With PET-OMat-S (machine-learned potential), we obtain for NbBaO3 (space group Pm-3m, #221) (at 12 GPa) an average volume per atom of 13 A^3/atom. As measured, NbBaO3 (Pm-3m) at ambient pressure has a volume of 13.18 Å³/atom (diffraction).
With r2SCAN+D3(BJ)+SOC, we obtain for orthorhombic indium tungstate (-1.5% biaxial strain in the (001) plane) an average volume per atom of 18 A^3/atom. In experiments on unstrained In2W3O12 (Pbcn), the volume is 18.38 Å³/atom (diffraction).
With r2SCAN+rVV10, we obtain for KPu4Cl12 (space group Im-3) an average volume per atom of 32 A^3/atom.
With DFT-r2SCAN, we obtain for Pd2Ni2Zr2HfP4 (space group Pm, #6) an average volume per atom of 16 A^3/atom.
Calculations on M'-type yttrium tantalate (-1% biaxial strain in the (100) plane) with CHGNet 0.3.0 (machine-learned potential) yield an average volume per atom of 13 A^3/atom. Experiment gives unstrained YTaO4 (P2/c) a volume of 12.25 Å³/atom (diffraction).
Calculations on MgLi3GeP3 (space group Cc, #9) with DFT-r2SCAN yield an average volume per atom of 18 A^3/atom.
With r2SCAN+rVV10, we obtain for HgAs2O6 (space group P-31m, #162) an average volume per atom of 11 A^3/atom. In experiments on it, the volume is 11.28 Å³/atom (293 K, diffraction).
With DFT (LDA), we obtain for Hg2AgBSe4 (space group I-4, #82) an average volume per atom of 23 A^3/atom.